Compound	Symmetry	expt.	Method	Remark	Energy of formation [eV/atom]
Li$_{3}$Mg$_{2}$NpO$_{6}$	C2/m	-	r2SCAN meta-GGA	-	-2.74
Ag2BeGeS4	I-4	-	HSE06 hybrid DFT	-	-0.54
CrB-type BNi	-	formation enthalpy = -46.4 kJ/mol, or -0.24 eV/atom (orthorhombic, 298 K)	GGA-PBEsol	-	-0.30
YGe2	P6/mmm	-	DFT-LDA	-	-0.59
LaWB4	Pbam	-	r2SCAN meta-GGA	-	-0.49
BaCu$_{3}$Zn$_{9}$	C2/m	-	r2SCAN meta-GGA	-	-0.09
O$_{6}$Pb$_{2}$WZn	Fm-3m	-	BLYP	doubtful: it includes the strain energy of another functional's geometry	-1.67
In$_{2}$Ti	P4/mmm	-	r2SCAN meta-GGA	-	-0.19
Ag$_{3}$BaY$_{2}$	P4/mmm	-	HSE06 hybrid DFT	doubtful: it includes the strain energy of another functional's geometry	-0.27
O$_{18}$Pa$_{5}$Sr$_{5}$	P-1	-	r2SCAN meta-GGA	-	-3.64
CsRbZnS	F-43m	-	r2SCAN meta-GGA	-	-0.59
Al$_{4}$CuSc	I4/mmm	-	r2SCAN meta-GGA	-	-0.38
AlSc$_{2}$Si	Pmma	-	MS2	doubtful: it includes the strain energy of another functional's geometry	-0.47
CrGa$_{2}$Se$_{4}$	P-3m1	-	rVV10	-	-0.48
Hg3Cd3S5Se	P3m1	-	PET-OMAD-S (machine-learned potential)	-	-0.41
Cl$_{3}$CoRb	P6$_{3}$/mmc	-	r2SCAN+U+rVV10	-	-1.57
CoRhPtNi	Pmmm	-	GGA-PBEsol	-	0.00
Cs3OsO4	I4/mmm	-	r2SCAN meta-GGA	-	-1.48
Li3Ag3Sb2O8	R3	-	MACE-MPA-0 (machine-learned potential)	-	-1.23
C14 HfMn$_{2}$	-	formation enthalpy = -60.9 kJ/mol (powder, high-temperature direct synthesis calorimetry)	SCAN	-	-0.15
K8Tl3MgNbO3F12	I4mm	-	r2SCAN meta-GGA	-	-2.76
Al$_{2}$HgPo$_{4}$	I-4	-	r2SCAN+rVV10	-	-0.23
Ge$_{3}$Ir$_{4}$	I-43d	-	r2SCAN meta-GGA	-	0.20
Ca$_{2}$Pd$_{9}$Y	P4/mmm	-	r2SCAN meta-GGA	-	-0.64
BaMgHgF6	Imma	-	r2SCAN meta-GGA	-	-3.18
AuRbTe$_{2}$Zn	Pbcm	-	HSE06 hybrid DFT	-	-0.68
C$_{16}$H$_{14}$BN$_{6}$Tl	P2$_{1}$	-	r2SCAN+rVV10	-	0.00
GeOSr$_{3}$	Imma	-	r2SCAN meta-GGA	-	-1.60
Ag$_{2}$Co$_{2}$Ir$_{3}$	Cm	-	DFT-LDA	doubtful: it includes the strain energy of another functional's geometry	0.30
S$_{3}$SnZr	Pnma	-	vdW-DF2	-	-1.28
dolomite-type B$_{2}$BaO$_{6}$Ti	-	-	r2SCAN meta-GGA	-	-3.05
MgNiO$_{9}$P$_{2}$Sn	Pnma	-	r2SCAN+U	-	-2.30